CmCd₃O₄ (space group Pm-3m) | LDA+U+SOC | magnetic moment per atom: 0.82 Bohr magnetons per atom
substitutional Zr on the Mo site at the Mo(110)/4H-SiC(0001) interface, areal density 0.61 × 10¹⁴ cm⁻² | r²SCAN (remark: an idealized interface; this method failed its lab check on Si and Ge) | electron Schottky barrier height shift, doped minus undoped: 0.04 eV
Ir5 La2 Ni5 (space group Pmmm) | r²SCAN | real part of the dielectric function at 633 nm: -9.7 | imaginary part of the dielectric function at 633 nm: 30
Mo2 Ni1 Rh9 (space group P-1) | r²SCAN | Drude plasma energy ħΩ_p: 3.49 eV | root mean square (RMS) electron velocity on the Fermi surface: 2.47 ×10⁵ m/s | ρλ: 11.1 ×10⁻¹⁶ Ω m² | smallest intraband plasma frequency: 2.97 eV | largest intraband plasma frequency: 3.89 eV | ρλ product along the best axis: 9.16 ×10⁻¹⁶ Ω m²
tetragonal YC₂, (001) in-plane biaxial strain of -2% | GGA-PBEsol | lowest zone-centre optic mode frequency (negative when imaginary): 375.6 1/cm
Cs1 Na2 Sb1 (space group R-3m) | GGA-PBEsol (remark: without LO-TO splitting) | highest phonon wavenumber at q = 0 (without LO–TO splitting): 177 1/cm
Ag1 Pd1 Pt1 Sc1 (space group Pmmm) | r²SCAN | shear modulus G: 65.4 GPa | tensile modulus: 172 GPa | Poisson's ratio σ: 0.32 | mass density: 11.6 g/cm³ | bulk modulus B: 157 GPa | universal anisotropy: 0.38
Ba2 P3 Zn2 (space group C2/m), at a temperature of 300 K | r²SCAN+rVV10 | median mean free path of heat-carrying phonons: 17 nm | median phonon group velocity (heat-carrying modes): 2.3 km s⁻¹ | median τ of heat-carrying phonons: 7.0 ps
Bi2O2(BO3) (space group Cmc21) | r²SCAN | average imaginary part of the interband relative permittivity (800–2500 nm): 4.9
Al1 Mg1 Sc2 (space group P4/mmm) | r²SCAN | bulk resistivity times mean free path along the axis where the product is largest: 14.0 ×10⁻¹⁶ Ω m²
rock-salt MnO (space group Fm-3m) | BEEF-vdW (remark: without LO-TO splitting) | highest phonon wavenumber at q = 0 (without LO–TO splitting): 178 1/cm; vs measured: highest zone-centre phonon 262.1 cm⁻¹ (rock salt, paramagnetic, 300 K, inelastic neutron scattering)
Y6MoO12 (space group R-3) | r²SCAN | explicit (electron-phonon) part of the temperature derivative of the energy gap at 300 K: -1.01 meV/K | zero-point vibrational correction to the bandgap without lattice expansion: -862 meV | vibrational correction to the static bandgap at 300 K without lattice expansion: -1045 meV
C8H4K2O4 (space group P21/c) | r²SCAN+rVV10 | root-mean-square displacement of K along one axis at 298 K: 0.152 Å | root-mean-square displacement of H along one axis at 298 K: 0.209 Å | root-mean-square displacement of C along one axis at 298 K: 0.141 Å | root-mean-square displacement of O along one axis at 298 K: 0.161 Å
Ag1 Mg4 Pt3 (space group R-3m) | r²SCAN | Vzz(Ag): 0.51 ×10²¹ V/m² | Ag quadrupolar asymmetry parameter ηQ: 0.00
Ag1 Cd2 F12 K1 La2 (space group P-6) | GGA-PBEsol | ΔEf: -2.97 eV/atom
Li7 Nb1 O6(11-26) surface (space group R3), top layer O, then LiO, from the bulk band edges | r²SCAN | E_vac − E_CBM: 1.12 eV
C18H14Cl2PdS2 (space group P-1) | r²SCAN+rVV10 | effective hole mass 4° away from the [1−10] direction: 11 m_e
La1 P1 Y2 (space group R-3m) | r²SCAN+rVV10 | unscreened Drude ħω_p: 2.04 eV | smallest principal Drude plasma energy ħω_p: 1.44 eV | energy of the lowest plasmon mode: 12.61 eV | −ε1/ε2 at 633 nm: 0.25 | solar energy absorption of an opaque layer: 48 % | luminous transmittance of a 10 nm thick film: 42 %
B19 NbPt, uniaxially strained by -0.8% along [001] | GGA-PBEsol | lowest zone-centre optic mode frequency (negative when imaginary): 87.88 1/cm
Au5 Ba6 Sb1 (space group Immm) | r²SCAN | calculated electronic band gap: 0.00 eV
tetragonal GeO₂(100) grown on monoclinic InTaO₄(010) | r²SCAN+rVV10 with HSE06 band edges | valence band discontinuity ΔEv (positive if higher in GeO₂): -1.90 eV | conduction band discontinuity ΔEc (positive if higher in GeO₂): -3.51 eV
La2Ir2Ge (space group C2/c) | r²SCAN | shear modulus G: 31.8 GPa | tensile modulus: 86.8 GPa | Poisson's ratio σ: 0.37 | mass density: 11.1 g/cm³ | bulk modulus B: 109 GPa | universal anisotropy: 0.39
K2 Mg2 O6 Te1 (space group C2/m) | r²SCAN + spin-orbit coupling | energy separation of the spin-split valence bands: 0.00 meV | valence-band spin-splitting constant: 0.00 eV Å | magnitude of the conduction-band spin splitting: 0.00 meV | spin-splitting coefficient αCB: 0.00 eV Å
Ba1 O6 Sr5 (space group C2/m) | r²SCAN | maximum polar LO phonon wavenumber: 463 1/cm
a-ZrO₂/crystalline NbVN₂ interface, with 4.5 interfacial O atoms per nm² | r²SCAN (remark: a learned potential made the glass; this method failed its lab check) | effective work function: 4.795 eV
Au1 Si1 V6 (space group Pm-3), neutral Si-on-Au antisite defect (Si_Au), relative to the pure elements, supercell of 32 atoms | r²SCAN+D3(BJ) (remark: doubtful: it includes the strain energy of another functional's geometry) | defect formation energy: -1.86 eV
N6 Np3 P1 (space group Cmc2₁) | r²SCAN | conduction-band effective mass along b: 1.6 m_e | me*[100]: 2.0 m_e | effective mass of electrons along the crystallographic c axis: 6.2 m_e
Ba2CuSe2I2 (space group I4/mmm) | r²SCAN+rVV10 | calculated band-gap energy (incl. SOC): 0.00 eV
Ag2 F4 Rb1 (space group C2/c) | r²SCAN | Vzz(Rb): 4.01 ×10²¹ V/m² | Rb quadrupolar asymmetry parameter ηQ: 0.59 | unsigned quadrupole coupling constant (QCC) of Rb: 12.9 MHz | Rb NQR frequency ν_NQR (highest line): 6.84 MHz
Ga4 In3 Pd4 (space group Immm) | r²SCAN | bulk resistivity times mean free path along the axis where the product is largest: 14.5 ×10⁻¹⁶ Ω m²
Ca2 Mg1 Sb2 (space group Cmc2₁) | r²SCAN+rVV10 and r²SCAN (remark: signs depend on the cell's orientation) | d15: 0.3 pC/N | d24: -7.3 pC/N | d31: -4.6 pC/N | d32: -21.0 pC/N | d33: 48.0 pC/N
Ca1 S4 Sr3 (space group P4/mmm), (100) in-plane biaxial strain of +1.5% | GGA-PBEsol | static k value: 13.0